crystal & symmetry & system & theory & remark & theoretical band gap [eV] & lab value \\
\hline
orthorhombic C3N & Cmmm & - & HSE06 hybrid DFT & - & 0.00 & - \\
Heusler Pd2HfSn & Fm-3m & - & HSE06 hybrid DFT & - & 0.00 & - \\
monoclinic cobalt phosphorus trisulfide (CoPS3) & C2/m & - & B3LYP & it relaxed far from the starting structure & 2.95 & - \\
monoclinic ZrNbSe3Te & Pm & - & MS-PBEl & - & 0.00 & - \\
monoclinic Pb2OI2 & C2/m & - & DD-r2SCANH with spin-orbit coupling & - & 2.86 & - \\
monoclinic Sc3Ti2N4 & C2/m & - & HSE06 hybrid DFT & - & 0.00 & - \\
Sc3TiSn2C2 & P3m1 & - & r2SCAN meta-GGA & - & 0.00 & - \\
trigonal BaTlAs & P3m1 & - & HISS+SOC & - & 1.14 & - \\
trigonal NaLiZnTe2 & P3m1 & - & WC & - & 0.78 & - \\
zinc aluminate spinel & Fd-3m & biaxially strained by +1.2% in the (111) plane & mTASK & - & 5.84 & - \\
Rb2BaO2 & P21/c & - & PBE0 & - & 3.40 & - \\
tetragonal Zr3Pd4Bi4 & I-42m & - & DFT-LDA & - & 0.29 & - \\
tetragonal cadmium silicon phosphide (CdSiP2) & I-42d & biaxially strained by +2% in the (100) plane & HSE06 hybrid DFT & - & 2.15 & unstrained CdSiP2 (chalcopyrite, I-42d): band gap 2.1 eV (300 K) \\
tetragonal scandium niobate (ScNbO4) & I4_1md & - & HSE06 hybrid DFT & - & 4.27 & ScNbO4 (monoclinic wolframite-type, P2/c): band gap 4.8 eV (powder, UV-vis diffuse reflectance) \\
orthorhombic BiTi8O7 & Cmmm & - & r2SCAN meta-GGA & - & 0.00 & - \\
monoclinic Zn4Se3Te & Cm & - & HSE06 hybrid DFT & - & 1.89 & - \\
SrTiPt2Al & I-4m2 & - & vdW-DF3-opt1 & - & 0.00 & - \\
Sc3Zr2Co2 & - & thin film exposing the (001) face, ca. 15 Å thick, in the ordered crystal's own setting, outermost Sc sites occupied by Y & HSE06 hybrid DFT & - & 0.00 & - \\
orthorhombic Th2Co2Au & Cmmm & - & r2SCAN meta-GGA & - & 0.00 & - \\
TeO3 & P6322 & - & r2SCAN meta-GGA & doubtful: two programs disagree under PBEsol & 0.88 & TeO3 (R-3c): optical gap 3.1 eV (at an unstated temperature, by diffuse reflectance) \\
trigonal Cs2MgNiCl6 & P-3m1 & - & r2SCAN+U+rVV10 & - & 3.45 & - \\
LiCaRhH6 & F-43m & - & HSE06 hybrid DFT & - & 4.07 & - \\
monoclinic TiNbSe4 & P2/m & +2% biaxial (001) strain at constant perpendicular cell length & vdW-DF3-opt2 & - & 0.00 & - \\
tetragonal Ga3PSb2 & I-4m2 & at 1 gigapascals & HSE06 hybrid DFT & - & 0.93 & - \\
orthorhombic KTlGeCl5Br & Imm2 & - & HSE06 hybrid DFT & - & 2.70 & - \\
pyrargyrite (Ag3SbS3) & R3c & - & r2SCAN meta-GGA & - & 1.13 & band gap 1.8 eV (pyrargyrite) \\
HfSn3O8 & Pmmm & - & GW (G0W0@r2SCAN) & - & 3.60 & - \\
tetragonal Zr2TiO6 & P4_2/mnm & - & DD-RSH-CAM with spin-orbit coupling & - & 5.28 & - \\
rhombohedral CuAs2Cl & R3m & - & HSE06 hybrid DFT & - & 1.04 & - \\
W2TeSe3 & R3m & - & HSE06 hybrid DFT & - & 1.48 & - \\
rhombohedral RbCd4P3 & R-3m & - & HSE06 hybrid DFT & - & 0.60 & - \\
delafossite silver aluminate & R-3m & - & QSGW & - & 3.63 & optical gap 3.6 eV (powder, diffuse reflectance) \\